DFT results

| crystal | symmetry | system | functional | remark | result | measured |
|---|---|---|---|---|---|---|
| Al2NbTa2 | P4/mbm | - | r²SCAN | - | permittivity at 633 nm (ε1) 4.6; permittivity at 633 nm (ε2) 18 | - |
| MgHgSe2 | I-42d | - | r²SCAN | - | formation energy -0.85 eV per atom | - |
| Al2GeO | I-42d | electrons | r²SCAN with spin–orbit coupling | The undoped crystal's own electrons and holes change the coefficient by 10 μV/K or more up to 10²⁰ per cm³ at 300 K, up to 10²⁰ at 600 K and up to 10²⁰ at 900 K, and the second set's often at heavier doping and lower temperature too. Those values, of which some even have their sign reversed, hang on the overlap, and on giving electrons and holes the same relaxation time. r2SCAN can close a real gap. HSE06 gives these bands no gap | Seebeck coefficient at 900 K (doping 1e+18 per cm³) 18 μV/K; Seebeck coefficient at 900 K (doping 1e+19 per cm³) 17 μV/K; Seebeck coefficient at 900 K (doping 1e+20 per cm³) 8 μV/K; Seebeck coefficient at 900 K (doping 1e+21 per cm³) -45 μV/K | - |
| TaLaO4(010) surface | P2/c | - | HSE06, as a correction to r²SCAN | - | surface electron affinity by HSE06 2.39 eV; surface ionisation energy by HSE06 7.92 eV | - |
| TiMnFePt | F-43m | +0.75% biaxial strain in the (001) plane | PBEsol+DMFT | - | largest lasting moment of a d shell in the paramagnet 3.586 μB; largest instantaneous moment of a d shell 3.733 μB | - |
| NaInSi2O6 | C2/c | - | r²SCAN | - | field gradient Vzz (Na) 1.46 ×10²¹ V/m²; field gradient's asymmetry (Na) 0.84; quadrupole coupling size (Na) 3.67 MHz; highest NQR line (Na) 2.04 MHz; field gradient Vzz (In) 2.09 ×10²¹ V/m²; field gradient's asymmetry (In) 0.32 | - |
| Pd2Ti3 | P4/mmm | - | r²SCAN | - | bulk modulus 152 GPa | - |
| Mg4Y3S8 | C2/m | - | r²SCAN | - | reflectance (450 nm) 17 %; reflectance (550 nm) 15 %; reflectance (633 nm) 12 %; reflectance (650 nm) 11 % | - |
| Sn2Ni2Mg3 | R-3m | - | r²SCAN | - | unscreened plasma energy of free electrons 5.32 eV; least unscreened plasma energy over polarisations 4.75 eV; lowest plasmon 13.94 eV; sunlight absorbed by an opaque piece 42 %; daylight through a 10 nm film 21 %; width of hyperbolic range 0.00 eV | - |
| HgMgCd4Se4Te2 | Pmn21 | superlattice with a 2 + 2 repeat | HSE | - | hole mass (harmonic mean over directions) 0.252 m_e | - |
| bridgmanite (MgSiO3) | Pnma | N on O's site, site 8d at 0.2 0.55 0.7, in the growth that favours it most | r²SCAN with HSE06 band edges | - | formation energy with Fermi level at valence band top (charge 0) 2.60 eV; formation energy with Fermi level at valence band top (charge -1) 5.46 eV | - |
| TaHf2S3Se3 | R3 | atomically thin sheet, N = 2 layers | r²SCAN+D3(BJ) | - | cleavage energy 0.41 J/m² | - |
| GaCd2AgTe4 | Pm | - | PET-MAD-S 1.6 (machine-learned potential) | - | shear modulus (Hill average) 11.12 GPa; Young's modulus (Hill average) 30.48 GPa; Poisson's ratio (Hill average) 0.371; longitudinal speed of sound in a polycrystal 3.087 km/s; transverse speed of sound in a polycrystal 1.398 km/s; elastic Debye temperature 145.8 K | - |
| MgZr3O | Pm-3m | - | r²SCAN | - | volume 18.3 Å³ per atom | - |
| Al4Mg2Si5O18 | Cccm | F incorporated on the O sublattice, 8l site at (0.25, 0.54, 0), under the defect's most favorable growth conditions | r²SCAN with HSE06 band edges | - | formation energy with Fermi level in mid gap 0.78 eV | - |
| Zn5SSe4 | I-4m2 | - | r²SCAN+D3(BJ)-ATM | - | calculated smallest direct gap 2.025 eV | ZnS0.2Se0.8 (P63mc): band gap 2.84 eV (nanostructure, UV-vis absorption edge) |
| Ta2CoAl3 | R-3m | (10-11) surface, ending in CoAl2 over Ta | r²SCAN | - | work function 4.55 eV | - |
| FeBSe3 | C2/m | - | r²SCAN+rVV10 | - | calculated least direct gap 0.47 eV | - |
| Al2Mn2V3 | R-3m | - | r²SCAN | - | states at the Fermi level 0.22 per eV per atom | - |
| Pm-3m MgAg(110) on P63/mmc MoSe2(0001) | - | - | r²SCAN+rVV10 | - | shortest distance across 2.75 Å; interface dipole -0.38 eV | - |
| CrSc3Na4O8 | R-3m | - | r²SCAN+U | - | volume 11.3 Å³ per atom | - |
| Bi2Sr3BaO | I4mm | - | r²SCAN+rVV10 and r²SCAN | signs depend on the cell's orientation | piezoelectric strain coefficient (d15) 4.7 pC/N; piezoelectric strain coefficient (d31) 5.4 pC/N; piezoelectric strain coefficient (d33) -22.6 pC/N | - |
| GaN/AlN on Al0.5Ga0.5N(10−10) | - | - | HSE06 with spin–orbit coupling | this method failed a lab check: barrier for holes | hole barrier from the first layer into the second 0.911 eV | the interface of AlN with GaN (wurtzite): valence band offset 0.7 eV (in size) |
| ZnAu6Zr | C2/m | - | r²SCAN | - | mean Bader charge (Zr) 1.88 e; mean Bader charge (Au) -0.42 e; mean Bader charge (Zn) 0.66 e | - |